Computed values

Calculations on intermetallic ScCoPdSn (space group F4̄3m, #216) with r²SCAN yield a mean atomic volume of 16.6 Å³/atom. With DFT-LDA, we obtain for L12 SnPd₃ a mean atomic volume of 15.3 Å³/atom. Experimentally, it has a volume of 15.61 Å³/atom (diffraction). With r2SCAN shifted to the HSE06 gap, we obtain for double perovskite ZrMgLa₂O₆ a RI (long-wavelength limit) of 2.03, an electronic contribution to the dielectric constant of 4.10, a refractive index at 589 nm of 2.06, a zero-frequency electronic birefringence Δn(0) of 0.035, an optical birefringence at 589 nm of 0.037 and an Abbe number (νd) of 41. With HSE, we obtain for CoRuPd₂Si₂ (cobalt ruthenium palladium silicide) (space group P4̄m2, #115) (remark: doubtful) a mean atomic volume of 13.7 Å³/atom. Calculations on Al on Ge's site in Ge3N4 (space group P31c) (site 6c at 0.09 0.83 0.3) with HSE (remark: further charges may be stable) yield an E(−/0) - E_VBM of 0.74 eV and an E_CBM - E(−/0) of 3.06 eV. With HSE, we obtain for MgCrF₅ (magnesium chromium fluoride) (space group C2/c, #15) a theoretical band-gap energy of 4.84 eV. Calculations on intermetallic Ru₅Al₃ (space group Cmmm, #65) (fixed Ni₅Al₃ cell) with r²SCAN yield an average nearest-neighbor distance ⟨dNN⟩ of 2.445 angstrom and a mean first-shell distance at the Ru site of 2.549 angstrom. Calculations on CsCl-type LaCd (space group Pm-3m) with r²SCAN yield an ε″ (interband, 3 eV) of 8.1 and an ε″ (interband, 5 eV) of 4.3. With r2SCAN shifted to the HSE06 gap+SOC, we obtain for Rb₂AgBiCl₆ (rubidium silver bismuth chloride) (space group I4/m, #87) an index of refraction at 589 nm for light polarized perpendicular to the c-axis of 2.12 and a refractive index nc at 589 nm of 2.15. Calculations on intermetallic ZrTiPd (space group P4/nmm, #129) with optPBE-vdW (remark: without LO-TO splitting) yield a maximum zone-center phonon frequency (no LO-TO splitting) of 282 cm^-1. With r2SCAN+rVV10, we obtain for GaC₃NH₁₂ (space group R3m, #160) an energy above the hull (EAH) of 195 meV atom⁻¹, a cohesive energy of 3.59 eV/atom and a ρ of 1.41 g/cm3. With r2SCAN+U, we obtain for SnIn₃Mn₃SbO₁₂ (space group R3, #146) (elements: metals) a lowest formation energy of an AB + BA antisite defect pair of 0.08 eV. Calculations on MgPb₃GeTe₅ (space group R3m, #160) (fixed Pb₃MgSnTe₅ cell) with GGA-PBEsol yield a lowest ω_opt(Γ) (< 0 if imaginary) of 17.65 cm^-1. Calculations on Rb2ZnGeSe4 (space group I-42m) (-1% biaxial strain in the (100) plane) with r²SCAN yield a mean atomic volume of 28.1 Å³/atom. With N12, we obtain for Cr₂TaMoC₄ (chromium tantalum molybdenum carbide) (space group Pmm2, #25) (+1.5% [010] uniaxial strain) a D(E) averaged from about 0.2 eV below to about 0.2 eV above EF of 0.500 states/eV per atom. With r²SCAN, we obtain for CdSb₂O₆ (space group P3̄1m, #162) a Sb–O nearest-neighbor distance of 1.99 angstrom and a Cd–O nearest-neighbor distance of 2.34 angstrom. With r2SCAN with HSE06 band edges, we obtain for interstitial Ta in M'-LuTaO4 (space group P2/c) an E(4+/5+) - E_VBM of 3.01 eV, an E_CBM - E(4+/5+) of 2.74 eV, an E(3+/4+) - E_VBM of 3.12 eV, an E_CBM - E(3+/4+) of 2.63 eV, an E(2+/3+) - E_VBM of 3.57 eV and an E_CBM - E(2+/3+) of 2.18 eV. Calculations on Ca3Pd7Al2 (space group R-3m) with r²SCAN yield a Ca 3d PDOS at EF (states/eV/Ca atom) of 0.25, a Pd 4d PDOS at EF (states/eV/Pd atom) of 0.17 and an Al 3p PDOS at EF (states/eV/Al atom) of 0.47. With r²SCAN, we obtain for CrPt₅As (chromium platinum arsenide) (space group P4/mmm, #123) an enthalpy of formation of -0.31 eV/atom. With DFT-LDA, we obtain for a neutral Se vacancy in NbSnS2Se2 (space group P-3m1) (24-atom cell, from the pure elements) (remark: doubtful: it includes the strain energy of another functional's geometry) a defect formation enthalpy ΔHf of 2.50 eV. With MACE-MPA-0 (machine-learned potential), we obtain for Cu4AuIn (space group C2/m) (remark: without LO-TO splitting) a maximum zone-center phonon frequency (no LO-TO splitting) of 187 cm^-1. Calculations on DySBr (space group Pmmn) with r2SCAN+rVV10 yield a vibrational free energy at 50 K of 27 meV atom⁻¹, a vibrational free energy at 100 K of 21 meV atom⁻¹, a vibrational free energy at 200 K of -3 meV atom⁻¹, a vibrational free energy at 298 K of -37 meV atom⁻¹, a vibrational free energy at 600 K of -187 meV atom⁻¹ and a vibrational free energy at 1000 K of -445 meV atom⁻¹. Calculations on LaMg11Ni (space group C2/m) with r²SCAN yield a 5d-projected electron count per La site in the occupied bands of 3.2, a normalized first moment of the occupied La 5d projected density of states about EF of -1.21 eV, a 4f-projected electron count per La site in the occupied bands of 0.1, a normalized first moment of the occupied La 4f projected density of states about EF of -0.90 eV, a 3d-projected electron count per Ni site in the occupied bands of 9.1 and a normalized first moment of the occupied Ni 3d projected density of states about EF of -1.29 eV. Calculations on intermetallic Y₂RuZn₂ (space group C2/m, #12) with r²SCAN yield an electric field gradient Vzz at Ru of -6.94 ×10²¹ V/m², a Ru quadrupolar asymmetry parameter ηQ of 0.26, an absolute value of eQV_zz/h at the ruthenium nucleus of 77.2 MHz and a highest Ru NQR frequency of 22.9 MHz.